Calculated properties

Compound & Space group & Case & Method & Mean lattice thermal conductivity at 300 K by the Boltzmann equation in a learned potential [W/(m K)] & Lattice thermal conductivity in its best direction at 300 K by the Boltzmann equation in a learned potential [W/(m K)] & Lattice thermal conductivity in its worst direction at 300 K by the Boltzmann equation in a learned potential [W/(m K)] & Ratio of the best direction's lattice thermal conductivity to the worst's at 300 K by the Boltzmann equation in a learned potential & Mean lattice thermal conductivity with one isotope of each element at 300 K by the Boltzmann equation in a learned potential [W/(m K)] & Mean width of the phonons, as a share of their frequency, at 300 K by the Boltzmann equation in a learned potential [%] & experiment \\
\hline
GaTaO$_{4}$ & I4$_{1}$md, #109 & temperature: 300 & Boltzmann equation in PET-MAD, on a structure that the potential relaxed and DFT didn't & 7.69 & 9.30 & 6.89 & 1.35 & 7.71 & 2.67 & - \\
RbBaSb & Pnma, #62 & temperature: 300 & Boltzmann equation in PET-MAD, on a structure that the potential relaxed and DFT didn't & 0.91 & 1.03 & 0.68 & 1.52 & 0.91 & 2.30 & - \\
Ga3AlN4 & Pmn21 & temperature: 300 & Boltzmann equation in PET-MAD, on a structure that the potential relaxed and DFT didn't & 122.56 & 126.99 & 117.81 & 1.08 & 130.67 & 0.34 & - \\
Sr$_{3}$HgHf$_{2}$Zr$_{2}$O$_{12}$ & P1, #1 & temperature: 300 & Boltzmann equation in PET-MAD, on a structure that the potential relaxed and DFT didn't & 1.97 & 2.11 & 1.80 & 1.17 & 1.97 & 3.24 & - \\
MnHfSiO$_{6}$ & P312, #149 & temperature: 300 & Boltzmann equation in PET-OMat, on a structure that the potential relaxed and DFT didn't & 14.76 & 15.25 & 13.77 & 1.11 & 14.85 & 0.91 & - \\
AgGaSe$_{2}$ & Pna2$_{1}$, #33 & temperature: 300 & Boltzmann equation in PET-MAD, on a structure that the potential relaxed and DFT didn't & 0.64 & 0.68 & 0.58 & 1.17 & 0.65 & 4.87 & AgGaSe2 (I-42d): thermal conductivity = 1.2 W/(m K) (295 K) \\
CuHgGe2O6 & Pbca & temperature: 300 & Boltzmann equation in PET-OMat, on a structure that the potential relaxed and DFT didn't & 1.04 & 1.25 & 0.89 & 1.41 & 1.04 & 4.38 & - \\
BiRhTe & Pbca, #61 & temperature: 300 & Boltzmann equation in PET-MAD, on a structure that the potential relaxed and DFT didn't & 8.19 & 8.87 & 7.08 & 1.25 & 8.27 & 0.45 & - \\